Simulation summary

compound & space group & case & experiment & functional & result \\
\hline
K$_2$SiTe$_5$ & I4/mcm & - & - & r2SCAN+rVV10 & field gradient Vzz (Si) -0.73 ×10²¹ V/m²; field gradient's asymmetry (Si) 0.00 \\
CsRb$_5$Cl$_2$Br$_4$ & C2/m & - & - & vdW-DF2 & formation energy -2.13 eV/atom \\
NiPt$_2$B & Pnma & - & - & r²SCAN & field gradient Vzz (B) -0.57 ×10²¹ V/m²; field gradient's asymmetry (B) 0.33 \\
ordered LaAg$_3$Al$_{0.5}$Ga$_{1.5}$ & P-6m2 & on the lattice of Sr2Ag6AlGa3 & - & HSE & density of states within about 0.4 eV of the Fermi level 0.477 states/eV per atom \\
Y2In2Al & P4/mbm & - & - & r²SCAN & states at the Fermi level per eV per atom of its element (Y 4d) 0.65; states at the Fermi level per eV per atom of its element (In 5s) 0.031; states at the Fermi level per eV per atom of its element (In 5p) 0.25; states at the Fermi level per eV per atom of its element (Al 3p) 0.18 \\
Ba3YTi2O9 & P-3m1 & - & - & HSE & calculated gap of one spin 4.50 eV \\
monolayer MoSSe stacked on monolayer ZrSe$_2$ & - & - & - & r2SCAN+rVV10 with HSE06 band edges & electron barrier from the lower sheet into the upper 1.22 eV \\
Cr$_2$PaIO$_8$ & Cmmm & - & - & r2SCAN shifted to the HSE06 gap & refractive index at 589 nm (along a) 2.74; refractive index at 589 nm (along b) 2.45; refractive index at 589 nm (along c) 2.63 \\
Ta$_4$AlC$_3$ MAX phase & - & - & shear modulus 132 GPa (β, 413 MAX phase), Young's modulus 324 GPa (β, 413 MAX phase), Poisson's ratio 0.23 (β) & B3LYP & isotropic shear modulus 147 GPa; isotropic Young's modulus 365 GPa; isotropic Poisson's ratio 0.243; elastic constant C11 436 GPa; elastic constant C12 157 GPa; elastic constant C13 149 GPa \\
Ca6Pd3Pt & P21/m & - & - & r²SCAN & volume 26.6 Å³/atom \\
BiPO$_4$ & P2$_1$/m & - & band gap 4.54 eV (powder, diffuse reflectance) & r²SCAN & r2SCAN gap without the coupling 4.54 eV \\
InVO$_4$-V & - & point defect Mg$_{\mathrm{In}}$ & - & r2SCAN with HSE06 band edges & transition level below conduction band (+1/-1) 2.51 eV \\